Calculated properties

Task: estimate the DFT (LDA) result for L12 PtCu3 (compare: elements).
Answer: volume in LDA 11.95 Å³ per atom and formation energy in LDA -0.128 eV per atom
In experiments on it, the formation enthalpy is -43.19 kJ/mol (powder, direct synthesis calorimetry).